formula	symmetry	case	observed	theory	result
tetragonal V$_9$Ir$_7$	I4/mmm	-	-	DFT (PBE)	bulk modulus B$_0$ 257 GPa
cubic sodium hexafluoroarsenate	Fm-3m	-	-	r2SCAN meta-GGA	volume 16.1 Å3/atom
monoclinic Rb$_3$Lu$_2$(AsO$_4$)$_3$	C2/c	-	-	r2SCAN meta-GGA	E$_f$ -2.28 eV atom⁻¹
rhombohedral FeCrO$_2$	R-3m	-	-	r2SCAN+U	magnetization M 1.55 μB/atom
rhombohedral zinc silicon nitride	R3m	(0001)-plane biaxial strain: +1.5%	-	PBE+D3(BJ)	a-axis lattice constant 3.103 Å; lattice parameter c 15.48 Å; mass per unit volume 4.687 g cm⁻³; nearest-neighbor distance averaged over all atoms 1.790 Å; d$_{min}$(Si–first shell) 1.657 Å; maximum distance from Si to its first-shell neighbors 1.657 Å
cubic MgAuP	F-43m	-	-	r2SCAN meta-GGA	magnetization M 0.00 μB/atom
orthorhombic lanthanum titanium trioxide	-	-	-	DFT (PBE)	E$_f$ -3.20 eV atom⁻¹
Heusler LiPd$_2$Ge	Fm-3m	-3% [001] uniaxial strain, lateral dimensions fixed	-	DFT (PBEsol)	ρλ perpendicular to the c-axis 7.482 10⁻¹⁶ Ω m²; bulk resistivity × MFP, c direction 8.193 10⁻¹⁶ Ω m²; strain energy 5.058 meV atom⁻¹; stress along the uniaxial loading direction (positive for tension) -4.487 GPa
orthorhombic Li$_2$AuI$_3$	C222	-	-	r2SCAN+rVV10	pressure derivative of the average refractive index (dn/dP) 65.90 10⁻³ per GPa; maximum stress-optic constant C 79.13 per TPa; largest longitudinal-mode acousto-optic figure of merit 207 10⁻¹⁵ s³/kg; maximum n⁷p²/(ρv) for Brillouin scattering 1544.9 10⁻⁹ m² s/kg
sphalerite-type cadmium telluride	-	at p = 1.5 GPa	CdTe (F-43m) at ambient pressure: volume = 34.01 Å³/atom (diffraction)	DFT (PBEsol)	volume 33.1 Å3/atom
hexagonal SrGdPt$_8$B$_2$	P6/mmm	-	-	r2SCAN meta-GGA	volume 16.4 Å3/atom
rhombohedral strontium nitride hydride	R-3m	-	-	DFT (PBEsol)	G$_{Hill}$ 31.53 GPa; Young's modulus (Voigt–Reuss–Hill average) 76.48 GPa; elastic modulus C$_{11}$ 107.9 GPa; elastic modulus C$_{12}$ 26.72 GPa; elastic modulus C$_{13}$ 20.09 GPa
antifluorite potassium telluride	-	(001)-plane biaxial strain: +1%	-	DFT-LDA	CBM effective mass 0.28 m0
rock-salt sodium chloride	-	at p = 4 GPa	NaCl (Fm-3m) at ambient pressure: band gap = 8.5 eV	LDA (VWN)	calculated E$_{gap}$ 5.28 eV
orthorhombic RbHfF$_5$	Cmce	-	-	HSE06 hybrid DFT	calculated E$_{gap}$ 9.11 eV
tetragonal cerium(IV) germanate	I4$_1$/a	-	-	r2SCAN+rVV10	magnetization M 0.00 μB/atom
tetragonal TiNbRu$_2$	P4/mmm	-	-	MACE-MPA-0 (machine-learned potential)	bulk modulus B$_0$ 221 GPa
cubic ThOs	Pm-3m	-	-	r2SCAN+rVV10	mass per unit volume 15.68 g cm⁻³; atomization energy per atom 7.56 eV atom⁻¹; total density of states (TDOS) at E$_F$ 0.311 per eV per atom
GaBAsSb	R3m	+1.6% biaxial strain in the (0001) plane	-	DFT (PBEsol)	minimum optical phonon frequency ω$_{min}$ at the Γ point (imaginary modes negative) 70.20 cm-1
C15 CaAl2	Fd-3m	-	Young's modulus = 85.5 GPa (nanoindentation)	r2SCAN meta-GGA	elastic shear modulus 45.4 GPa; Young's modulus E 109 GPa
monoclinic ordered GaSe$_{0.75}$S$_{0.25}$	Cm	two-dimensional (2D) nanosheet, thickness 1 layer	-	rVV10	cleavage energy 0.31 J m-2
monoclinic BiInSb$_4$Te$_9$	Cm	two-dimensional (2D) nanosheet, thickness 1 layer	-	PBE+D3(BJ)	cleavage energy 0.46 J m-2
LiMg2Hg2Al	Pmma	-	-	r2SCAN meta-GGA	mass per unit volume 7.02 g cm⁻³; atomization energy per atom 1.78 eV atom⁻¹; total density of states (TDOS) at E$_F$ 0.268 per eV per atom
scheelite-type silver pertechnetate	I4$_1$/a	-	-	r2SCAN meta-GGA	mass per unit volume 5.52 g cm⁻³; energy above the convex hull of competing phases -154 meV atom⁻¹; atomization energy per atom 4.64 eV atom⁻¹